First-principles data

Within HSE, tetragonal AlCdMgSi$_{2}$N$_{5}$ (I$\bar{4}$2d) is found to have a V/N of 11 Å3/atom. Within r2SCAN+rVV10, rhombohedral TaCuF$_{6}$ (R$\bar{3}$) is found to have a V/N of 13 Å3/atom. cubic Fe$_{2}$Ti (Fd$\bar{3}$m) was studied in GGA-PBEsol, where its V/N equals 12 Å3/atom. In experiments on Fe2Ti (P63/mmc), the volume is 13.00 Å³/atom (diffraction). Within r²SCAN, C11b PdZr$_{2}$ is found to have a V/N of 20 Å3/atom. In the lab, it shows a volume of 19.87 Å³/atom (diffraction). monoclinic C$_{4}$H$_{2}$O$_{4}$Pb (P2$_{1}$/c) was studied in r2SCAN+rVV10, where its V/N equals 12 Å3/atom. Experimentally, it has a volume of 12.17 Å³/atom (293 K, diffraction). MoCuO$_{4}$-III (-2% biaxial strain in the (001) plane) was studied in GGA-PBEsol (remark: doubtful), where its V/N equals 11 Å3/atom. Measurements on unstrained MoCuO4 (P-1) find a volume of 11.13 Å³/atom (diffraction). Within SevenNet-0+D3(BJ) (machine-learned potential), rhombohedral ordered Hf$_{0.25}$Zr$_{0.75}$F$_{2}$ (R3m) is found to have a V/N of 14 Å3/atom. Within r²SCAN, tetragonal Ta$_{2}$Si (I4/mcm) is found to have a V/N of 16 Å3/atom.